| crystal | symmetry | case | lab value | theory | remark | result |
|---|---|---|---|---|---|---|
| ThSF2 | Cmcm | - | - | DFT-r2SCAN | - | surface energy weighted by Wulff facet area fractions 0.31 J/m^2; fraction of the Wulff shape covered by the predominant {hkl} family 68 %; flatness of the crystal's equilibrium form 5.39; elongation of the Wulff shape 1.05; sphericity of the Wulff shape 0.60; formation energy E_f of 5 nm NPs -3.572 eV per atom |
| TlCuF3 | I4/mcm | - | - | DFT-r2SCAN | - | spin polarisation of the current along its most favourable direction 0.0 %; max. AM spin splitting 0.00 eV; average altermagnetic (AM) splitting of opposite-spin bands 0.000 eV; energy of the lowest non-altermagnetic order relative to the lowest altermagnetic order -18.0 meV per magnetic atom |
| KNbO2F | P4/mmm | - | - | r2SCAN+rVV10, from the optical spectrum | - | ω_p,intra 3.68 eV |
| Zn3CdSnSiO8 | R3m | - | - | DFT-PBEsol | doubtful | hole effective mass (harmonic mean over directions) 2.110 mₑ |
| Hf2ZrS3Se3 | - | sheet | - | DFT-PBEsol | - | hole effective mass (harmonic mean over directions) 0.185 mₑ |
| TlI | Cmcm | - | - | a calculation of masses (PBEsol's bands fitted to HSE06's, with spin-orbit coupling) | - | HSE06 Fermi surface complexity factor for electrons 2.2; HSE06 electron DOS mass 0.66 mₑ; minimum eigenvalue of the electron effective mass tensor at the HSE06 level 0.27 mₑ; HSE06 conduction-band effective mass in the heavy-mass direction 0.66 mₑ; minimum same-k energy spacing from the lowest conduction band to the next near the conduction band minimum in HSE06 0.57 eV; assured n-type complexity factor calculated with the HSE06 hybrid functional 2.2 |
| Na2ZnSiSe4 | I-4 | - | - | r2SCAN+rVV10 | - | magnetic moment 0.00 μ_B/atom |
| AgNbCl6 | P1 | - | - | r2SCAN+rVV10 | - | ΔH_f -1.34 eV per atom |
| zinc-blende CuCl | - | - | electron mass = 0.4 m_e (cubic (Td), single crystal) | GLLB-SC | - | CBM effective mass 0.30 mₑ |
| SrLaCu2O6 | Fm-3m | wavelength: 633, thickness: 10 | - | DFT-r2SCAN | - | lowest principal plasma energy 4.67 eV; E_p,mid/E_p,max of the three principal plasma energies 1; width of the transparency window above the lowest plasmon 1.33 eV; R(633 nm) 53 %; plasmonic figure of merit −ε′/ε″ at 633 nm 0.60; L* 78 |
| CdSe | Fm-3m | - | CdSe (P63mc): volume = 28.05 Å³/atom (diffraction) | MACE-MPA-0 (machine-learned potential) | - | average volume per atom 23.7 Å^3/atom |
| K4ZnAs2 | R-3m | - | - | DFT-r2SCAN | - | crystal density 2.42 g/cc; energy above the convex hull of competing phases -65 meV per atom; atomisation energy per atom 2.11 eV per atom |
| NaAsSe2 | C2/c | - | - | DFT-r2SCAN | - | magnetic moment 0.00 μ_B/atom |
| cubic perovskite RbCaF3 | - | - | bulk modulus = 50.33 GPa (perovskite, 298 K, adiabatic, ultrasonic pulse) | DFT-r2SCAN | - | bulk modulus 55 GPa |
| B1 LiH | - | - | shear modulus = 35.6 GPa (powder, ultrasonic pulse-echo), Young's modulus = 79.3 GPa (polycrystal, 298 K, 7Li isotope, Voigt average of single-crystal constants, ultrasound), C11 = 63.6 GPa (single crystal, ultrasonic sound velocity), C12 = 15 GPa (single crystal, ultrasonic), C44 = 46.2 GPa (NaCl type, single crystal, 298 K, 7Li isotope, ultrasonic) | DFT (LDA) | - | isotropic shear modulus μ (Hill approximation) 49.06 GPa; Young's modulus (Voigt–Reuss–Hill average) 104.9 GPa; elastic stiffness constant C11 101.4 GPa; elastic stiffness constant C12 10.23 GPa; elastic stiffness constant C44 51.50 GPa |
| cubic BAs | F-43m | -2.25% uniaxial strain along [110] | unstrained BAs (F-43m): thermal conductivity = 1160 W/(m K) (295 K, time-domain thermoreflectance) | DFT-PBEsol | - | minimum optical phonon frequency ω_min at the Γ point (imaginary modes negative) 692.9 cm^-1; mean κ_lat (T = 300 K) 1174 W m-1 K-1; average lattice thermal conductivity of the isotopically pure crystal at room temperature 1338 W m-1 K-1 |
| La2TiInO6 | R-3 | - | - | DFT-PBE | doubtful: it includes the strain energy of another functional's geometry | ΔH_f -2.73 eV per atom |
| Al2PAs | P3m1 | -2.4% (11-20) biaxial strain | - | DFT-PBEsol | - | average volume per atom 21.0 Å^3/atom |
| NaPbI3 | P3m1 | - | - | r2SCAN+rVV10 | - | ΔH_f -0.94 eV per atom |
| Cr2PtAu | I4/mmm | - | - | DFT-PBE | - | magnetic moment 0.00 μ_B/atom |
| SnGe3Se4 | Pm | - | - | PBE0@PBE | - | computed smallest valence-to-conduction band gap at the same k-point 1.954 eV |
| PtAu | P4/mmm | - | - | EAM (force field) | - | average volume per atom 17.0 Å^3/atom |
| Sm4O4Se3 | Amm2 | - | - | DFT-PBE | - | shear modulus 33 GPa; Young's modulus E 88 GPa |
| SrO2 | I4/mmm | - | volume = 13.76 Å³/atom (diffraction) | r2SCAN+rVV10 | - | average volume per atom 13.7 Å^3/atom |